Computed values

Crystal; Space group; System; Functional; Remark; Result; observed
AlBP2; R3m; -; PBEsol; -; "Voigt–Reuss–Hill shear modulus 71.72 GPa; VRH-averaged elastic modulus E 176.2 GPa; elastic stiffness c11 197.1 GPa; elastic stiffness c12 48.12 GPa; elastic stiffness c13 53.02 GPa"; -
Cs2SnI6 (cesium tin(IV) iodide); No. 225; -; PET-MAD-S 1.6 (machine-learned potential); -; "Voigt–Reuss–Hill shear modulus 4.47 GPa; VRH-averaged elastic modulus E 11.69 GPa; elastic stiffness c11 12.63 GPa; elastic stiffness c12 8.73 GPa; elastic stiffness c44 7.72 GPa; ν_VRH 0.306"; -
β-yttrium disilicate; -; -; PET-OMAD-S (machine-learned potential); -; "Voigt–Reuss–Hill shear modulus 59.31 GPa; VRH-averaged elastic modulus E 156.0 GPa; ν_VRH 0.315; vL (polycrystal) 7.380 km/s; shear sound speed (polycrystalline) 3.835 km/s; Debye temperature derived from elastic moduli 544.1 K"; shear modulus 65 GPa, Young's modulus 188 GPa (beta (type C), ceramic, 300 K, nanoindentation), Poisson's ratio 0.32
Rb3K3Au2O2; No. 115; -; SevenNet-l3i5 (machine-learned potential); -; "Voigt–Reuss–Hill shear modulus 9.80 GPa; VRH-averaged elastic modulus E 24.85 GPa; elastic stiffness c11 35.59 GPa; elastic stiffness c12 9.16 GPa; elastic stiffness c13 8.91 GPa; elastic stiffness c33 35.42 GPa"; -
K3Sb; P63/mmc; -; PET-OMAD-S (machine-learned potential); -; "Voigt–Reuss–Hill shear modulus 6.46 GPa; VRH-averaged elastic modulus E 16.51 GPa; elastic stiffness c11 23.85 GPa; elastic stiffness c12 10.70 GPa; elastic stiffness c13 3.74 GPa; elastic stiffness c33 27.23 GPa"; -
NiIn2; No. 140; -; MACE-MPA-0 (machine-learned potential); -; "Voigt–Reuss–Hill shear modulus 34.90 GPa; VRH-averaged elastic modulus E 90.12 GPa; elastic stiffness c11 136.5 GPa; elastic stiffness c12 66.01 GPa; elastic stiffness c13 40.79 GPa; elastic stiffness c33 96.98 GPa"; -
LiBeSb; No. 129; -; PET-OMAD-S (machine-learned potential); -; "Voigt–Reuss–Hill shear modulus 21.72 GPa; VRH-averaged elastic modulus E 55.73 GPa; elastic stiffness c11 108.7 GPa; elastic stiffness c12 23.27 GPa; elastic stiffness c13 18.38 GPa; elastic stiffness c33 61.87 GPa"; -
PtS; P42/mmc; -; PET-OMAD-S (machine-learned potential); -; "Voigt–Reuss–Hill shear modulus 29.25 GPa; VRH-averaged elastic modulus E 81.85 GPa; elastic stiffness c11 183.2 GPa; elastic stiffness c12 66.97 GPa; elastic stiffness c13 129.3 GPa; elastic stiffness c33 290.9 GPa"; -
CuAg3Br4; No. 221; -; PET-OMAD-S (machine-learned potential); -; "Voigt–Reuss–Hill shear modulus 10.13 GPa; VRH-averaged elastic modulus E 28.67 GPa; max. Γ phonon freq. (computed cell) 151.2 cm^-1; ν_VRH 0.415; vL (polycrystal) 3.219 km/s; shear sound speed (polycrystalline) 1.229 km/s"; -
alpha-potassium bifluoride; No. 140; at a pressure of 4 GPa; PET-OMAD-S (machine-learned potential); -; "Voigt–Reuss–Hill shear modulus 18.20 GPa; VRH-averaged elastic modulus E 48.64 GPa; elastic stiffness c11 77.58 GPa; elastic stiffness c12 45.12 GPa; elastic stiffness c13 34.24 GPa; elastic stiffness c33 66.49 GPa"; -
Al2ScInN4; P4mm; -; PET-OMAD-S (machine-learned potential); -; "Voigt–Reuss–Hill shear modulus 58.14 GPa; VRH-averaged elastic modulus E 159.4 GPa; elastic stiffness c11 434.0 GPa; elastic stiffness c12 51.31 GPa; elastic stiffness c13 131.9 GPa; elastic stiffness c33 351.2 GPa"; -
Ti3TaSi4; Pmmm; -; MACE-MPA-0 (machine-learned potential); -; "Voigt–Reuss–Hill shear modulus 57.74 GPa; VRH-averaged elastic modulus E 153.3 GPa"; -
KYO2; No. 166; -; LDA; -; "Voigt–Reuss–Hill shear modulus 59.49 GPa; VRH-averaged elastic modulus E 148.6 GPa; elastic stiffness c11 220.6 GPa; elastic stiffness c12 62.52 GPa; elastic stiffness c13 44.12 GPa"; -
vacancy-ordered double perovskite cesium hexachlorostannate; -; -; LDA; -; "Voigt–Reuss–Hill shear modulus 10.70 GPa; VRH-averaged elastic modulus E 27.44 GPa; elastic stiffness c11 30.99 GPa; elastic stiffness c12 16.08 GPa; elastic stiffness c44 13.63 GPa"; -
MoWAl6; No. 123; -; EAM (force field); doubtful: it relaxed to a cell whose proportions differ from the given one's by over 8%; "Voigt–Reuss–Hill shear modulus 25.46 GPa; VRH-averaged elastic modulus E 69.12 GPa; elastic stiffness c11 106.4 GPa; elastic stiffness c12 73.74 GPa; elastic stiffness c13 67.97 GPa; elastic stiffness c33 96.35 GPa"; -
Pb; Fm-3m; at 2 GPa; PET-OMAD-S (machine-learned potential); -; "Voigt–Reuss–Hill shear modulus 9.95 GPa; VRH-averaged elastic modulus E 27.97 GPa; elastic stiffness c11 55.52 GPa; elastic stiffness c12 46.00 GPa; elastic stiffness c44 16.22 GPa; ν_VRH 0.405"; "Pb (Fm-3m) at ambient pressure: shear modulus 5.4 GPa, Young's modulus 16 GPa, C12 41.4 GPa (single crystal, 293 K, isothermal), C44 14.4 GPa (single crystal, 293 K, adiabatic, vibrating rod resonance), Poisson's ratio 0.43 (approximate); Pb (fcc, Fm-3m) at ambient pressure: C11 49.7 GPa (298 K)"